Laboratory data

## K2ScFSi4O10 (narsarsukite type, I4/m, 72 atoms per cell)
Measured results
unit-cell volume: 1026 Å³

## NiSbS (P213, Z = 4, X-ray diffraction)
Measured results
unit-cell volume: 209 Å³

## BaSiP4H2O14 (P-1, 22 atoms per cell, diffraction)
Measured results
unit-cell volume: 255.8 Å³

## Li2B4O7 (I41cd, 104 atoms per cell, diffraction)
Measured results
unit-cell volume: 924.6 Å³

## TlSe (I4/mcm, Z = 8, diffraction)
Measured results
unit-cell volume: 450.2 Å³

## CsSmCdSe3 (Cmcm, 24 atoms per cell, 153 K, diffraction)
Measured results
unit-cell volume: 759.9 Å³

## FeF2 (P42/mnm, Z = 2, diffraction)
Measured results
unit-cell volume: 72.94 Å³

## C5H8NO4 (P-1, Z = 2, 293 K, diffraction)
Measured results
unit-cell volume: 315.6 Å³

## Cs2UAs2O9 (Pmmn, 56 atoms per cell, 293 K, diffraction)
Measured results
unit-cell volume: 1068 Å³

## Ba2NiWO6 (Fm-3m, 40 atoms per cell, diffraction)
Measured results
unit-cell volume: 524.4 Å³

## YbAl2Pd5 (I4/mmm, 16 atoms per cell, polycrystal, Guinier powder X-ray diffraction)
Measured results
unit-cell volume: 243.7 Å³

## GaH4C4I3N2 (P-1, Z = 2, 123 K, diffraction)
Measured results
unit-cell volume: 547.8 Å³